DFT results

At the r²SCAN level, Sr3In3Ga2 (space group Cmcm) shows a Vzz at the Ga nucleus of 1.11 ×10²¹ V/m², an EFG asymmetry parameter η at the Ga site of 0.07, a Ga NQCC (absolute value) of 4.58 MHz and a highest-frequency Ga NQR line of 2.29 MHz.
At the r2SCAN+rVV10 level, Ti2PS2 (space group R-3m) shows a computed Eg (1L) of 0.00 eV.
At the HSE level, CoTlRbBr4 (space group P2_1/m, No. 11) shows a magnitude of the largest Co magnetic moment within atomic spheres of 2.59 μ_B.
According to r²SCAN, ZnIn4 (space group I4/mmm) has an electronic density of states at the Fermi level N(EF) of 0.39 per eV per atom.
According to r²SCAN, Ga3Zr2 (010) (space group Fdd2, No. 43) (outermost layer a half layer of Ga, subsurface Zr) has an E_surf of 1.9 J/m^2.
According to GGA-PBEsol, FeMgO4 (space group Pnc2, No. 30) has an electronic DOS in a window of about ±0.4 eV centered on the Fermi energy of 0.394 states/eV per atom, a degree of spin polarisation around EF of 59.80 %, an arithmetic mean of the Voigt and Reuss shear moduli of 42.71 GPa, a Young's modulus (Voigt–Reuss–Hill average) of 114.7 GPa, a highest spin moment of any atom of 1.603 μ_B and a polycrystalline Poisson's ratio ν (Hill average) of 0.343.
At the r2SCAN+rVV10 level, amorphous Ta0.52Ba0.19Ti0.17Ge0.12O2.07 (remark: a learned potential made the glass) shows a glass-limit thermal conductivity at 300 K from Cahill's formula of 0.72 W/mK, a Cahill minimum lattice thermal conductivity κ_min at high temperature of 0.77 W/mK, a longitudinal elastic wave speed of 3.95 km/s and a transverse speed of sound of 2.13 km/s.
At the r²SCAN level, a neutral Sn vacancy in YbHgSn (space group P63mc) (Sn-rich) shows an E_f of 1.0 eV.
At the GGA-PBEsol level, GaAuNb4C2 (space group P-6m2, No. 187) shows a lowest zone-center optical phonon frequency (negative if imaginary) of 72.57 cm-1, an e-ph resistivity at 300 K (I ∥ ab) of 17.05 μΩ·cm, a phonon-induced electrical resistivity in the c direction at 300 K of 108.7 μΩ·cm, a λep of 0.299 and an electron mean free path at 300 K of 7.764 nm.
According to r2SCAN+rVV10, HgFr2Po2 (space group C2/m, No. 12) has a Vzz at the Fr nucleus of 21.0 ×10²¹ V/m², an EFG asymmetry parameter η at the Fr site of 0.22, a Vzz at the Po nucleus of 118 ×10²¹ V/m² and an EFG asymmetry parameter η at the Po site of 0.12.
According to r²SCAN, TiFe2O5 (space group Cmcm, No. 63) has a K0 of 188 GPa.
At the HSE06 with spin–orbit coupling level, holes in Ca2Ge7O16 (space group P-4b2, No. 117) (remark: The holes are so heavy that they may hop rather than move in bands, which the calculation assumes) shows a thermoelectric power at 900 K and a carrier density of 1e+18 cm⁻³ of 866 μV/K, a thermoelectric power at 900 K and a carrier density of 1e+19 cm⁻³ of 667 μV/K, a thermoelectric power at 900 K and a carrier density of 1e+20 cm⁻³ of 469 μV/K and a thermoelectric power at 900 K and a carrier density of 1e+21 cm⁻³ of 271 μV/K.
Experiment gives GaCoVRu (alloy, Pm-3m) a saturation moment per atom of 0.21 μB (5 K, VSM magnetisation isotherm up to 40 kOe). At the LDA level, GaCoVRu (space group F-43m, No. 216) shows a magnetization M of 0.2 μB/atom.
According to r2SCAN+rVV10, Sc2I2Br (space group C2/m, No. 12) has an E_above_hull of 1 meV atom⁻¹, an atomization energy per atom of 3.89 eV per atom, a ρ_calc of 4.36 g/cm³ and a formation energy with SOC of -1.314 eV per atom.
At the r²SCAN level, NiPdZr4 (space group I422, No. 97) shows a second-order elastic constant C33 of 176.9 GPa, a second-order elastic constant C44 of 18.55 GPa, a polycrystalline Poisson's ratio ν (Hill average) of 0.457, a longitudinal wave speed cL in a polycrystal of 4.311 km/s, a polycrystalline transverse sound velocity of 1.212 km/s and a ΘD (elastic) of 153.6 K.
At the HSE level, GaTiB (space group P-6m2, No. 187) (under biaxial strain of +1% in the (0001) plane) shows an electronic DOS in a window of about ±0.2 eV centered on the Fermi energy of 0.111 states/eV per atom, a strain energy per atom of 3.569 meV atom⁻¹ and an average in-plane normal stress (+ tensile, − compressive) of 4.539 GPa.